{"compound": "Ti2O(PO4)2", "space_group": "P-1", "method": "DFT-r2SCAN", "formation energy [eV/atom]": -2.81}
{"compound": "theta-tantalum(III) nitride", "method": "HSE06+SOC", "a-axis electrical conductivity per relaxation time σ/τ of the undoped material at 300 K [×10¹⁸ per Ω m s]": 3.2, "a-axis electrical conductivity per relaxation time σ/τ of the undoped material at 600 K [×10¹⁸ per Ω m s]": 5.4, "a-axis electrical conductivity per relaxation time σ/τ of the undoped material at 900 K [×10¹⁸ per Ω m s]": 8.7, "σcc/τ at zero doping and T = 300 K [×10¹⁸ per Ω m s]": 3.4, "σcc/τ at zero doping and T = 600 K [×10¹⁸ per Ω m s]": 5.3, "σcc/τ at zero doping and T = 900 K [×10¹⁸ per Ω m s]": 7.8}
{"compound": "Fm3̄m palladium(111)/Fm3̄m cobalt disilicide (111) interface", "method": "r2SCAN+rVV10", "work per unit area to separate the interface into two free surfaces [J/m²]": 4.18, "shortest distance across the interface [angstrom]": 2.23, "contact potential [eV]": 0.11}
{"compound": "BaSc₂P₄O₁₄", "space_group": "P1̄", "system": "at 300 K", "method": "DFT-r2SCAN", "upper cut-off frequency enclosing 50% of the integrated spectral thermal conductivity κ(ω) [cm-1]": 75, "upper cut-off frequency enclosing 90% of the integrated spectral thermal conductivity κ(ω) [cm-1]": 297}
{"compound": "La₂CaN", "space_group": "P3̄m1", "method": "r2SCAN+rVV10", "shortest La–N bond length [angstrom]": 2.58, "Ca–Ca nearest-neighbor distance [angstrom]": 3.75}
{"compound": "Cs3PaU2O9", "space_group": "P-3m1", "method": "DFT-r2SCAN", "energy above the ground-state hull [meV atom⁻¹]": 2, "cohesive energy (E_coh) [eV/atom]": 6.16, "ρ [g cm⁻³]": 8.12, "heat of formation with spin-orbit effects included [eV/atom]": -3.193}
{"compound": "Rb₃CeP₂O₈", "space_group": "P3̄m1", "method": "r2SCAN+U", "Vzz at the P nucleus [×10²¹ V/m²]": -2.74, "asymmetry parameter of the electric field gradient at P": 0.00}
{"compound": "TaZrK₂N₆", "space_group": "Fm3̄m", "method": "MACE-MPA-0 (machine-learned potential)", "lowest zone-centre optic mode frequency (negative when imaginary) [cm-1]": 94.39}
{"compound": "K₂As₃", "space_group": "Fmmm", "method": "r2SCAN+rVV10", "B/G": 1.91, "speed of sound (longitudinal) [km/s]": 3.05, "transverse sound velocity [km/s]": 1.69, "Debye velocity [km/s]": 1.88, "Debye temperature [K]": 179, "lower limit of lattice thermal conductivity [W m-1 K-1]": 0.36}
{"compound": "TiAu4", "space_group": "Immm", "method": "DFT-r2SCAN", "saturation magnetization [T]": 0.11, "electron spin polarisation at εF [%]": 34}
{"compound": "ReO3-type titanous fluoride", "measured": "TiF3 (R-3c): volume 14.53 Å³/atom (diffraction)", "method": "r2SCAN+rVV10", "volume per atom [A^3/atom]": 14.9}
{"compound": "Au₄CeSi₂", "space_group": "Cmmm", "method": "DFT-r2SCAN", "asymmetry parameter of the electric field gradient at Si": 0.24}
{"compound": "Ni₄LaB", "space_group": "P6/mmm", "system": "Ga_B center, 1 in 6", "method": "DFT-HSE06", "substitution energy E_sub [eV]": 1.13}
{"compound": "CoCdBr₄", "space_group": "C222₁", "method": "r2SCAN+U+rVV10 shifted to the HSE06 gap", "a-axis refractive index at 589 nm": 1.92, "refractive index at 589 nm for light polarized along b": 1.95, "refractive index nc at 589 nm": 1.99}
{"compound": "Hf₂Ba₃Se₇", "space_group": "I4/mmm", "system": "n-type carriers", "method": "r2SCAN+SOC", "remark": "The undoped crystal's own electrons and holes change the coefficient by 10 μV/K or more up to 10¹⁸ per cm³ at 600 K and up to 10¹⁹ at 900 K, and the second set's often at heavier doping and lower temperature too. Those values hang on the gap, and on giving electrons and holes the same relaxation time. r2SCAN usually makes a gap too narrow. HSE06 gives these bands a gap of 0.94 eV", "maximum PF/τ at 300 K [×10¹⁰ W/(m K² s)]": 6.2, "maximum PF/τ at 600 K [×10¹⁰ W/(m K² s)]": 14, "maximum PF/τ at 900 K [×10¹⁰ W/(m K² s)]": 22}
{"compound": "MoBaSe₃", "space_group": "Pm3̄m", "method": "PBEsol+DMFT", "largest persistent d-electron local moment in the paramagnet [Bohr magnetons]": 0.802, "largest unscreened (instantaneous) d-shell local moment [Bohr magnetons]": 1.994, "quasiparticle mass renormalisation": 1.552}